Computed values

Formula & Space group & System & Theory & Cell volume per atom [Å³/atom] & measured \\
\hline
In$_{2}$Ti$_{2}$P & R-3m & - & r2SCAN & 20.1 & - \\
ZnRh$_{5}$Y$_{2}$B$_{2}$ & P4/mbm & - & r2SCAN & 14.1 & - \\
MoTiSi$_{2}$C$_{4}$ & P3m1 & P = 12 GPa & r2SCAN & 11.1 & - \\
Mn$_{3}$Mg$_{2}$La$_{5}$O$_{15}$ & P-1 & - & r²SCAN+U & 11.8 & - \\
Cs2Pa3PuO12 & R-3m & - & r2SCAN & 20.0 & - \\
Mo$_{5}$V$_{4}$Ti & P4/mmm & - & r2SCAN & 14.6 & - \\
ordered Ge$_{1.25}$Si$_{1.75}$C & Pm & +1% uniaxial strain parallel to [001] & PBEsol & 15.5 & - \\
Ac2MgCrO6 & P21/c & - & r²SCAN+U & 12.3 & - \\
Zr$_{2}$N$_{2}$Te & P6$_{3}$/mmc & - & AM05 & 16.3 & - \\
Ag$_{2}$Pt$_{3}$P & P4$_{3}$32 & - & PBEsol & 15.5 & - \\
C$_{10}$H$_{24}$CoN$_{2}$O$_{16}$S$_{2}$ & P-1 & - & r²SCAN+U+rVV10 & 8.7 & - \\
monoclinic Li$_{2}$CO$_{3}$ & - & - & rev-vdW-DF2 & 9.8 & volume = 9.74 Å³/atom (diffraction) \\
ordered ZrCoGa$_{1.5}$Al$_{3.5}$ & I4mm & - & r2SCAN & 16.0 & - \\
Bi$_{3}$Mn$_{4}$O$_{15}$N & P312 & - & r²SCAN+U+rVV10 & 12.1 & - \\
Al2PSb & I-42d & - & HSE06 & 24.5 & - \\
C$_{6}$H$_{5}$IN$_{2}$O$_{2}$ & P-1 & - & r²SCAN+rVV10 & 11.5 & volume = 12.03 Å³/atom (150 K, diffraction) \\
Sr$_{2}$WO$_{6}$ & P2$_{1}$/c & - & r²SCAN+rVV10 & 15.8 & - \\
ZnAuLi$_{3}$ & C2/c & - & PBEsol & 14.6 & - \\
AuGeTe$_{4}$ & C2/m & - & r²SCAN+rVV10 & 26.5 & - \\
SnSrO$_{3}$ & P6$_{3}$mc & P = 15 GPa & PBEsol & 13.1 & SnSrO3 (Pnma) at ambient pressure: volume = 13.07 Å³/atom (diffraction) \\
K$_{3}$PrP$_{2}$O$_{8}$ & P2$_{1}$/m & - & r2SCAN & 14.4 & - \\
LiIn2BiI6 & R3 & - & HSE06 & 46.8 & - \\
BiRbO$_{2}$ & C2/c & - & r2SCAN & 21.5 & - \\
Ni$_{3}$Co & R-3m & - & PBEsol & 10.4 & - \\
MnVO3 & Cmcm & - & r²SCAN+U & 14.8 & - \\
IrW & Cmmm & - & PBEsol & 14.9 & IrW (Pmma): volume = 14.78 Å³/atom (diffraction) \\
ZnBe$_{3}$Po$_{4}$ & Pmn2$_{1}$ & - & HSE06+D3 & 25.1 & - \\
In$_{2}$Te & Cmcm & -1% biaxial strain parallel to (100) & HSE06 & 30.7 & - \\
SrSbO$_{2}$Cl & P2$_{1}$/m & - & PBEsol & 20.8 & - \\
Mo$_{6}$Ta$_{2}$W & P-31m & - & EAM (force field) & 16.1 & - \\
fluorite-type BaCl$_{2}$ & - & - & r2SCAN & 32.9 & volume = 32.95 Å³/atom (diffraction) \\
ZrGeO$_{4}$ & C2/m & - & PBEsol & 13.0 & ZrGeO4 (I41/a): volume = 10.41 Å³/atom (diffraction) \\